PBE0 run on ZrSiO4 (F-43m) finished: calculated band gap = 7.26 eV [measured: ZrSiO4 (phase not stated): band gap 6.5 eV]
DFT (PBEsol) run on LaIn3 (Pm-3m) finished: lattice constant a = 4.704 Å, density = 7.709 g/cm³, mean distance to the nearest neighbour = 3.327 Å [measured: a = 4.732 Å]
r²SCAN+U run on LiCdVF6 (P-31c) (remark: the magnetic order is undecided) finished: largest atomic moment = 1.54 μB, magnetisation = 0.21 T, lead of parallel spins over the best other order = 0.0 meV per magnetic atom
MACE-MPA-0 (machine-learned potential) run on In4As3P (P-43m) finished: volume = 28.9 Å³ per atom